Simulation summary

Within r2SCAN+U, CuFeAsO6 (C2/c) is found to have a Neel temperature of 28 K, a mean field temperature of 49 K, a Curie Weiss temperature of -37 K, a magnon bandwidth of 28 meV, a fastest magnon speed of 4.1 km/s and a slowest magnon speed of 1.1 km/s.
Within DFT-r2SCAN, Co2PdGe2 (P4/mbm) is found to have a Neel temperature of 101 K, a mean field temperature of 133 K and a magnon bandwidth of 265 meV.
Within DFT-r2SCAN, TaCrIr2 (P4/mmm) is found to have a Neel temperature of 409 K, a mean field temperature of 624 K, a magnon bandwidth of 240 meV and a fastest magnon speed of 57 km/s.
Within r2SCAN+U, FeSnF4 (P21/c) is found to have a Neel temperature of 10 K, a mean field temperature of 21 K and a Curie Weiss temperature of -24 K.
BiCrHfO6 (P42nm) was studied in r2SCAN+U, where its Neel temperature equals 13 K, its mean field temperature equals 24 K, its Curie Weiss temperature equals -56 K, its magnon bandwidth equals 5.0 meV, its fastest magnon speed equals 3.0 km/s and its slowest magnon speed equals 1.9 km/s.
Within DFT-r2SCAN, GdCuOTe (P4/nmm) is found to have a Neel temperature of 2.8 K, a mean field temperature of 12 K, a Curie Weiss temperature of -26 K, a magnon bandwidth of 0.87 meV and a fastest magnon speed of 0.21 km/s.
AgZr(BO3)2 (C2/c) was studied in DFT-r2SCAN, where its Neel temperature equals 29 K, its mean field temperature equals 101 K, its Curie Weiss temperature equals -97 K, its magnon bandwidth equals 53 meV, its fastest magnon speed equals 24 km/s and its slowest magnon speed equals 6.1 km/s.
Within DFT-r2SCAN, KVP2S7 (C2) is found to have a Neel temperature of 5.4 K, a mean field temperature of 9.8 K, a Curie Weiss temperature of -13 K, a magnon bandwidth of 3.3 meV, a fastest magnon speed of 2.1 km/s and a slowest magnon speed of 0.73 km/s.
Y6CrGe2S14 (P1) was studied in DFT-r2SCAN, where its Neel temperature equals 5.1 K, its mean field temperature equals 18 K, its Curie Weiss temperature equals -17 K, its magnon bandwidth equals 2.5 meV and its fastest magnon speed equals 2.1 km/s.
Within r2SCAN+rVV10, Ag2RuBr4F2 (C2/m) is found to have a Neel temperature of 43 K, a mean field temperature of 64 K, a Curie Weiss temperature of -84 K, a magnon bandwidth of 17 meV, a fastest magnon speed of 11 km/s and a slowest magnon speed of 6.9 km/s.
ScCoSb (P63mc) was studied in DFT-r2SCAN, where its Neel temperature equals 60 K and its mean field temperature equals 94 K.
MgIrNbO6 (P42nm) was studied in DFT-r2SCAN, where its Neel temperature equals 80 K, its mean field temperature equals 121 K, its Curie Weiss temperature equals -106 K, its magnon bandwidth equals 37 meV, its fastest magnon speed equals 16 km/s and its slowest magnon speed equals 7.5 km/s.
Li4GeIrO6 (C2) was studied in DFT-r2SCAN, where its Neel temperature equals 37 K, its mean field temperature equals 53 K, its Curie Weiss temperature equals 38 K, its magnon bandwidth equals 49 meV, its fastest magnon speed equals 6.4 km/s and its slowest magnon speed equals 2.4 km/s.
Within DFT-r2SCAN, Ag2Cr2AsS6 (C2/m) is found to have a Neel temperature of 580 K, a mean field temperature of 1050 K, a Curie Weiss temperature of 1050 K and a magnon bandwidth of 323 meV.
copper bismuth oxide (I4/mmm) was studied in DFT-r2SCAN, where its Neel temperature equals 142 K, its mean field temperature equals 337 K, its Curie Weiss temperature equals -335 K, its magnon bandwidth equals 494 meV and its fastest magnon speed equals 130 km/s. Experiment gives Bi2CuO4 (P4/ncc) a Néel temperature of 42 K (by neutron diffraction).
La2CoRuGe2 (P-4m2) was studied in DFT-r2SCAN, where its Neel temperature equals 13 K, its mean field temperature equals 22 K, its Curie Weiss temperature equals -32 K and its magnon bandwidth equals 44 meV.